{"compound": "BeS3SeZn3", "space_group": "No. 160", "method": "PET-OMat-S+D3(BJ) (machine-learned potential)", "volume [Å³ per atom]": 18.7}
{"compound": "Mo0.923Si0.077S2", "space_group": "R3m", "system": "random alloy", "method": "r2SCAN+rVV10", "volume [Å³ per atom]": 18.2}
{"compound": "CHN5O3", "space_group": "No. 9", "system": "-2.4% uniaxial strain along [001]", "measured": "unstrained CHN5O3 (Cc): volume = 11.22 Å³/atom (173 K, diffraction)", "method": "r2SCAN+rVV10", "volume [Å³ per atom]": 10.5}
{"compound": "Ga5HfN7Zn", "space_group": "No. 1", "method": "DFT-r2SCAN", "volume [Å³ per atom]": 12.0}